crystal, symmetry, system, functional, remark, computed energy band gap [eV], expt.
Ba2LaZrO6, C2/m, -2.4% uniaxial strain along [010], HSE, -, 0.00, -
thallium niobium oxide (Tl3NbO4), Imm2, -, r²SCAN, -, 2.85, -
LiSiBO4, Pc, -, DD-r2SCANH, -, 10.77, -
Tl2ZrSe3, P21/m, "(010) surface, 4.0 Å film", HSE03, -, 2.40, -
iridium palladium germanide (IrPdGe2), Pmn2_1, "(100)-oriented surface, 7.3 Å film", GGA-PBEsol, -, 0.00, -
In3PAs2, Pmm2, -, rev-vdW-DF2, -, 0.00, "In3PAs2 (alloy, F-43m): band gap 0.7 eV (0 K, transmission edge and photoluminescence)"
Zn2In2S5, P63mc, -, HSE, -, 0.86, "optical gap 2.5 eV (hexagonal, 300 K, from fundamental absorption edge)"
In4Ga3AlAs8, P-4m2, on the lattice of In4Ga3AlSb8, HSE, -, 0.00, -
strontium lead tin oxide (SrPbSn2O6), Imm2, -, HSE, -, 2.79, -
Pd2Si, Fm-3m, -, HSE, -, 0.00, "Pd2Si (P-62m): band gap 0 eV (a metal, no gap)"
La-Hf-Ta-Ir compound LaHfTaIr2, I-4m2, -, r²SCAN, -, 0.00, -
iron zirconium bromide (FeZrBr7), Pc, -, HSE, -, 2.71, -
CsCuGeS4, P4_2/mnm, -, HSE, -, 1.87, -
Ca-Pd-In-Sn compound CaPd4In2Sn, R-3m, -, HSE, -, 0.00, -
LiAg2SbS4, Pmn2_1, -, HSE, -, 1.72, -
potassium neptunium tin sulfide (K3Np3SnS8), R-3m, -, HSE, -, 0.00, -
silver bismuth molybdenum oxide (AgBiMo4O14), I4, -, HSE, -, 4.01, -
copper platinum rhodium oxide (CuPt2RhO6), Cmmm, -, HSE, -, 0.00, -
La4Tc3O10(OH)4, C2, -, r2SCAN+rVV10, -, 1.42, -
Zr-Fe-Al compound ZrFeAl2, P2_1/m, -, r²SCAN, -, 0.00, -
strontium gallium tantalum sulfide (SrGaTaS5), C2/c, -, HSE, -, 0.84, -
NiN, F-43m, on the lattice of MnN, r²SCAN, -, 0.00, -
PbFCl-type NdSeF, -, -, r2SCAN0, doubtful, 2.51, -
magnesium scandium titanium sulfide (Mg2Sc3TiS8), R-3m, -, HSE, -, 1.73, -
AuSeO4, P-1, -, r2SCAN+rVV10, -, 0.40, -
Cu-Li-Zn compound Cu8LiZn5, C2/m, -, HSE, -, 0.00, -
ZrTiGe2O8, C222, -, HSE, -, 4.43, -
sodium lead plutonium telluride (Na2PbPuTe4), P2/m, -, r2SCAN+rVV10, -, 0.13, -
yttrium zirconium oxide (YZrO3), C2, -, DD-r2SCANH with spin-orbit coupling, -, 1.48, -
orthorhombic Gd2TiO5, -, -, r²SCAN, -, 3.76, -
Sc-Zr-Tc-Ru compound ScZrTcRu, F-43m, -, GGA-PBEsol, -, 0.00, -
Mo(Se1−xOx)2 (x = 0.0715), R3m, statistically disordered mixed crystal, HSE, -, 1.47, -